Formula, Symmetry, System, Functional, Remark, Result, measured
Ti3Au, P4/mmm, +2% biaxial strain in the (001) plane, HSE12s, -, softest optical mode frequency at q = 0 (negative if unstable) 98.17 1/cm, -
Ta4WMo, P4/mmm, -, r2SCAN, -, free-carrier plasma frequency 6.7 eV; rms Fermi velocity √⟨v_F²⟩ 0.57 ×10⁶ m/s; density of states at the Fermi level for both spins 0.93 per eV per atom; electron–phonon coupling constant λ 0.70; transport EPC parameter 0.56; energy below which phonons contribute 50% of the transport coupling constant λtr 17 meV, -
C18H18Bi2Br6S4, P-1, -, r2SCAN+rVV10, -, mean Bader charge on bismuth atoms 1.50 e; mean Bader charge on carbon atoms -0.08 e; mean Bader charge on hydrogen atoms 0.08 e; mean Bader charge on sulfur atoms 0.07 e; mean Bader charge on bromine atoms -0.55 e, -
La2GaAl3, Fmmm, -, r2SCAN, -, unscreened Drude plasma energy 3.52 eV; lowest principal unscreened plasma frequency 2.93 eV; lowest-energy plasmon 12.63 eV; αs (opaque sample) 50 %; T_vis of a 10 nm film 27 %; width of the hyperbolic region 0.00 eV, -
Cd3ZnTe4, P3m1, -, r2SCAN+rVV10, -, formation energy from the elements -0.50 eV/atom, -
Mn2Pd3Al, P4mm, spins ferromagnetic, LDA, -, theoretical energy gap 0.00 eV, -
cubic antiperovskite manganese copper nitride, -, -, r2SCAN, "metallic, and in good metals electrons carry most of the heat", B/G 1.34; longitudinal wave speed cL 6.31 km/s; speed of sound (transverse waves) 3.86 km/s; Debye velocity 4.27 km/s; Debye characteristic temperature 552 K; amorphous limit of the lattice thermal conductivity 1.5 W/m-K, -
Hf2Pd9Cu, P4/mmm, -, r2SCAN, -, mean atoms-in-molecules (AIM) basin volume for Hf 12.2 Å³; mean atoms-in-molecules (AIM) basin volume for Pd 16.4 Å³; mean atoms-in-molecules (AIM) basin volume for Cu 12.0 Å³, -
CuBSe2(101)/SrCN2(01-12), -, -, r2SCAN+rVV10, -, work of separation per unit area 0.784 J/m2; smallest cross-interface atomic separation 1.50 angstrom; interface dipole barrier 2.33 eV, -
Zr2CrN3, Immm, -, r2SCAN, -, a 3.148 angstrom; cell parameter along the b axis 4.532 angstrom; c-axis length 9.454 angstrom; D_calc 6.809 g cm⁻³; mean nearest-neighbour (NN) spacing 2.181 angstrom; min. internuclear distance 2.170 angstrom, -
Hf3Sn, Cmcm, -, r2SCAN, -, V/N 21.4 Å³/atom, -
α-zinc pyrovanadate, -, antisite vanadium on the Zn sublattice, r2SCAN with HSE06 band edges, -, photoluminescence linewidth at 300 K for recombination of a valence-band hole with the defect in charge state +1 0.59 eV, -
TiAl2, P6222, on the lattice of TiSi2, r2SCAN, -, softest optical mode frequency at q = 0 (negative if unstable) -161.5 1/cm, -
RbIO3, Pmn21, "(100) surface, 12.6 Å film", MS1, -, theoretical smallest direct gap 3.705 eV, bulk RbIO3 (R3m): band gap = 4.0 eV (powder)
MnS2, P63mc, "sheet, 4 layers", rev-vdW-DF2, -, mean nearest-neighbour (NN) spacing 2.319 angstrom; vertical distance between the top and bottom atoms 19.68 angstrom; average interlayer spacing 5.663 angstrom, -
Au3AsSe4, P-43m, -, r2SCAN, -, "near-Fermi-level density of states (DOS, window half-width ≈ 0.2 eV) 0.538 states/eV per atom", -
Ca2Ir3AlSi4, P-4m2, -, r2SCAN, -, mean atoms-in-molecules (AIM) basin volume for Ca 12.5 Å³; mean atoms-in-molecules (AIM) basin volume for Ir 26.4 Å³; mean atoms-in-molecules (AIM) basin volume for Al 6.7 Å³; mean atoms-in-molecules (AIM) basin volume for Si 14.7 Å³, -
AlBNP, Pmm2, +1.2% uniaxial strain along [001], r2SCAN, -, maximum distance from Al to its first-shell neighbors 1.913 angstrom; avg. transverse strain εT -0.321 %, -
LaFeGe2O7, P21/c, -, r2SCAN+U, -, mean Bader charge on lanthanum atoms 2.27 e; mean Bader charge on iron atoms 1.95 e; mean Bader charge on germanium atoms 2.47 e; mean Bader charge on oxygen atoms -1.31 e, -
junction between HgxCd1−xS (x = 0.3125) and CdS (substrate: CdS(001)), -, -, HSE06+SOC, -, conduction band offset (CdS relative to Hg0.3125Cd0.6875S) 0.397 eV; valence band offset (Hg0.3125Cd0.6875S relative to CdS) 0.237 eV; theoretical band gap Eg of Hg0.3125Cd0.6875S 1.476 eV; theoretical band gap Eg of CdS 2.109 eV, -
non-crystalline B0.63Sr0.37O1.32, -, -, r2SCAN+rVV10, a learned potential made the glass, longitudinal wave velocity 4.69 km/s; transverse speed of sound 2.35 km/s, -
InHfTaO6, P-31c, at 600 K, r2SCAN, -, upper cut-off frequency enclosing 50% of the integrated spectral thermal conductivity κ(ω) for 100 nm grains 82 1/cm; upper cut-off frequency enclosing 90% of the integrated spectral thermal conductivity κ(ω) for 100 nm grains 266 1/cm, -
Cs4KVWO4F8 (011), Pmm2, -, r2SCAN, -, surface energy σ 0.22 J/m2, -
SrFeSbO5, C2/c, -, r2SCAN+U, -, DOS effective mass md* of the conduction band 2.9 m0; effective density of states in the conduction band at 300 K 1.2e+20 cm⁻³; gap to the next-higher conduction band in the same spin channel 0.14 eV; effective mass of holes 3.5 m0; hole density-of-states effective mass 3.4 m0; hole effective density of states (Nv) at 300 K 1.6e+20 cm⁻³, -
Bi2NiO6, Pnnm, -, HSE06, -, magnitude of the largest Ni magnetic moment within atomic spheres 1.68 μ_B, -
La2PtCu3, Pmm2, -, r2SCAN, -, "near-Fermi-level density of states (DOS, window half-width ≈ 0.4 eV) 0.610 states/eV per atom", -
La2Fe4AlSi3, Amm2, "double counting: fixed, bands: pbesol, kelvin: 600", PBEsol+DMFT at 600 K with a fixed double counting, -, "magnetic-ion character at the poorer band edge in DMFT, set to 0 if gapless or if a wide band determines the gap 0.00 %", -
yttrium dialuminide, P6/mmm, +1% biaxial strain in the (0001) plane, PBEsol, -, V/N 20.7 Å³/atom, -
Th3IrTe2, P4/mmm, -, r2SCAN, -, theoretical energy gap 0.00 eV, -
Sr2MnGaTe5, Cmc21, at 300 K, r2SCAN+rVV10, "metallic, and in good metals electrons carry most of the heat; the lattice part leaves out scattering by electrons, so may be too high", κph ∥ a 1.5 W/m-K; κ_lat (b axis) 0.42 W/m-K; lattice thermal conductivity κl in the c direction 0.48 W/m-K, -
VPd6Au5, Cmmm, -, r2SCAN, -, net spin moment 0.00 μB/atom, -
dichromium phosphide, Pnma, -, r2SCAN, -, highest magnetic moment on any atom 2.87 μ_B; μ_0M_s 0.00 T; modulus of the electron spin polarization P(EF) 0.00 %, -